Simulation summary

At the r2SCAN level, F6 Se1 Sr1 in Fm3̄m shows a cell volume per atom of 20.6 A^3/atom.
At the r2SCAN+rVV10 level, ZnScInTe3 in Cmcm shows an average Bader charge of Zn of 0.49 e, an average Bader charge of Sc of 1.69 e, an average Bader charge of In of 0.60 e and an average Bader charge of Te of -0.92 e.
According to vdW-DF2, cubic Laves phase LaAl2 in Fd-3m has a c33 of 123 GPa, a c44 of 35.3 GPa and a c66 of 35.3 GPa.
At the SCAN+rVV10 level, Al2 As2 In1 N1 in I4̄m2 (+2% isotropic strain within the (001) plane) shows a cell volume per atom of 19.1 A^3/atom.
According to r2SCAN+rVV10, a-Ta₀.₆₁Mg₀.₃₉Ox (remark: a learned potential made the glass) has a Cahill-Pohl lower limit to the thermal conductivity at 300 K of 0.89 W/mK, a Cahill minimum lattice thermal conductivity κ_min at high temperature of 0.99 W/mK, a longitudinal acoustic (LA) sound velocity v_LA of 4.67 km s⁻¹ and a transverse sound velocity of 2.43 km s⁻¹.
At the r2SCAN level, YSiI in P-3m1 shows a ΔH_f of -1.16 eV atom⁻¹.
According to r2SCAN+rVV10, Hg1 S4 Tl8 in R3̄m has a ΔH_f of -0.33 eV atom⁻¹.
At the r2SCAN level, Mo1 Sb3 Ti1 in P4̄c2 shows a net spin moment of 0.00 μ_B/atom.
According to r2SCAN+rVV10, Cs3KAu2H6 in P-3m1 has a H 1s electron count per atom (filled states) of 1.5 and an occupied H 1s band centre relative to the VBM of -2.84 eV.
At the r2SCAN level, Ir1 Sn2 in P4₂/mnm shows a cell volume per atom of 24.8 A^3/atom. As measured, Ir1 Sn2 (Fm-3m) has a volume of 21.22 Å³/atom (diffraction).
According to HSE06, Ba1 Co1 Ge1 Sr1 in Pm (2:2 superlattice) (remark: doubtful: it includes the strain energy of another functional's geometry) has a ΔH_f of 0.00 eV atom⁻¹.
According to r2SCAN+rVV10, As1 Ba6 Cl3 Se2 in C2/m has a ρλ product along the least favorable axis of 30.5 ×10⁻¹⁶ Ω m².